Simulation summary

| compound | space group | case | theory | remark | result | lab value |
|---|---|---|---|---|---|---|
| hexagonal CdTe | - | - | r²SCAN | - | cell volume per atom 35.2 Å³ per atom | CdTe (F-43m): volume 34.01 Å³/atom (diffraction) |
| BiCdCl₆In | #163 | - | r²SCAN+rVV10 | - | cell volume per atom 30.6 Å³ per atom | - |
| aluminum arsenide/gallium arsenide interface, strained to Al₀.₁₂₅Ga₀.₈₇₅As (001) | - | - | HSE06 with spin–orbit coupling | - | CBO (GaAs − AlAs) -0.085 eV; VBO (AlAs − GaAs) -0.589 eV; computed band gap E_g of AlAs 1.974 eV; computed band gap E_g of GaAs 1.300 eV | the interface of GaAs with AlAs: conduction band offset 0.29 eV (AlAs's edge is the higher, 300 K), valence band offset 0.5 eV (in size, film, approximate value, MBE grown) |
| AgIn₂Na₃ | #227 | - | r²SCAN | - | average Bader charge of Na 0.74 e; average Bader charge of Ag -0.69 e; average Bader charge of In -0.76 e | - |
| AuIn₃PdSc₃ | #174 | - | r²SCAN | - | D(E_F) 0.56 per eV per atom | - |
| P63/mcm Zr5Ge3(10-11) on P63/mmc Dy(0001) | - | - | r²SCAN+rVV10 | - | work of separation W_sep 2.73 J/m2; shortest film–substrate distance 2.86 angstrom; contact potential difference Φ(Zr₅Ge₃) − Φ(Dy) 0.17 eV | - |
| ferroelectric LiO₃Ta | - | antisite Ta on the Li sublattice | DD-RSH-CAM | - | 0–0 transition energy for hole capture starting from charge state +3 5.12 eV; mean phonon energy ħω for hole capture at q = +3 81 meV; peak emission energy E_em for hole capture at charge +3 (if radiative) 3.97 eV | - |
| CuRbS₃Th | #63 | - | r²SCAN+rVV10 | - | Cu–S nearest-neighbor distance 2.32 angstrom; Th–S nearest-neighbor distance 2.77 angstrom; Rb–S nearest-neighbor distance 3.32 angstrom | - |
| Hf3Nb3Sn2 | R-3 | 2 + 2 superlattice | PBEsol | - | density of electronic states g(E) within roughly 0.4 eV on either side of the Fermi level 1.052 states/eV per atom | - |
| La₃N₆Pa₂Th | #12 | - | r²SCAN | - | 2p-projected local density of states at the Fermi level per eV per nitrogen atom 0.025 | - |
| Cu₄Zn₄Zr₃ | #12 | - | r²SCAN | - | ⟨V_Bader⟩(Zr) 15.0 Å^3; ⟨V_Bader⟩(Cu) 15.3 Å^3; ⟨V_Bader⟩(Zn) 16.2 Å^3 | - |
| Ag₂BaS₂ | #139 | - | r²SCAN | - | averaged Ag self-IFC 46 N/m; averaged Ba self-IFC 45 N/m; averaged S self-IFC 69 N/m | - |
| AuMgRhZn | #216 | - | r²SCAN | - | reflectivity (450 nm) 40 %; reflectivity (550 nm) 49 %; reflectivity (633 nm) 59 %; reflectivity (650 nm) 60 % | - |
| Cl₈In₆Mg | #148 | - | r²SCAN with spin–orbit coupling | - | hole-band spin splitting 0.00 meV; spin-splitting coefficient α_VB 0.00 eV Å; spin splitting Δ_CB 0.00 meV; k-linear conduction-band spin-splitting coefficient 0.00 eV Å | - |
| Hf₂N₂O | #1 | - | r²SCAN+rVV10 | - | formation enthalpy -2.53 eV per atom | - |
| NiCu2Zn | P4/mmm | (111) surface, no spin | r²SCAN | - | surface energy γ 1.65 J/m2 | - |
| La₅S₂Te₅ | #12 | neutral vacancy on the S sublattice, under sulfur-rich conditions | r²SCAN+rVV10 | - | formation enthalpy 5.10 eV | - |
| F₂HLi | #166 | - | LDA | - | electron effective mass m* 0.75 m_0 | - |
| CSi₇ | #215 | - | Boltzmann transport at a constant relaxation time (r²SCAN's bands fitted to HSE06's, with spin-orbit coupling) | - | peak thermoelectric power factor (PF) for electrons at 300 K with a constant relaxation time of 10 fs 1.9 μW/(cm K²); peak thermoelectric power factor (PF) for electrons along the most favorable axis at 300 K with a constant relaxation time of 10 fs 1.9 μW/(cm K²); peak thermoelectric power factor (PF) for holes at 300 K with a constant relaxation time of 10 fs 12.5 μW/(cm K²); p-type PF_max (best axis, 300 K, τ = 10 fs) 12.5 μW/(cm K²); Seebeck coefficient α (no doping, 300 K) -44 μV K⁻¹; electron m*_cond at n = 10²⁰ cm⁻³ and 300 K 0.29 m_0 | - |
| tetragonal LaO₄V | #141 | La interstitial | the study of a defect in HSE06 (with r²SCAN's lattice and size correction) | - | donor level below the CBM (HSE06) 1.33 eV; HSE06-calculated depth ΔE of the deepest defect level from the closer of E_c and E_v 1.94 eV | - |
| FeCo2Ni | I4/mmm | on the lattice of FePt2Ni | PBEsol | - | computed energy gap 0.00 eV | - |
| Ibam silicon disulfide (010)/Cmc2₁ barium zinc fluoride (010) stack | - | - | r²SCAN+rVV10 | - | work of separation W_sep 0.205 J/m2; shortest film–substrate distance 2.97 angstrom; interface dipole barrier -0.151 eV | - |
| AlN₂Y | #156 | uniaxial [1-100] strain of -3% | DD-RSH-CAM | - | computed E_g^dir 3.873 eV | - |
| Ag₆AlZn₂ | #15 | - | r²SCAN | - | maximum ρλ over the transport axes 12.8 ×10⁻¹⁶ Ω m² | - |
| CeInPt₄ | #216 | - | r²SCAN | - | formation enthalpy -0.88 eV per atom | - |
| Ge₂Pd₂PtSiTi₃ | #38 | - | SevenNet-l3i5 (machine-learned potential) | - | cell volume per atom 15.5 Å³ per atom | - |
| Sc₂Te₃ | #70 | Scᵢ diffusion, ion charge: 3, path: the easiest that leads in all three directions | r²SCAN+rVV10 on a learned potential's paths | - | migration energy for three-dimensional diffusion 1.95 eV | - |
| PtSbS | P213 | - | r²SCAN | - | cell volume per atom 20.3 Å³ per atom | - |
| La7Ag2Te2 | Imm2 | - | r²SCAN | - | average Bader charge of La 0.96 e; average Bader charge of Ag -1.85 e; average Bader charge of Te -1.52 e | - |
| F₆GaInNi | #149 | at T = 300 K | r²SCAN+U | - | median speed of the phonons responsible for heat conduction along the hardest heat-flow direction 1.0 km/s; median heat-carrier lifetime in the least thermally conductive direction 2.4 ps | - |
| YAlC | Cmcm | electrons | HSE06 with spin–orbit coupling | - | Seebeck coefficient S at T = 900 K and doping concentration 1e+18 cm⁻³ -17 μV K⁻¹; Seebeck coefficient S at T = 900 K and doping concentration 1e+19 cm⁻³ -17 μV K⁻¹; Seebeck coefficient S at T = 900 K and doping concentration 1e+20 cm⁻³ -18 μV K⁻¹; Seebeck coefficient S at T = 900 K and doping concentration 1e+21 cm⁻³ -17 μV K⁻¹ | - |
| N₃OTi₄ | #221 | - | r²SCAN | metallic, and in good metals electrons carry most of the heat | κ_el at 300 K from the Wiedemann–Franz relation 26 W m-1 K-1; Pugh's ductility index (B/G) 1.60; compressional wave velocity 9.77 km/s; transverse acoustic velocity 5.70 km/s; average acoustic velocity 6.32 km/s; θ_Debye 889 K; κ_min 2.6 W m-1 K-1 | - |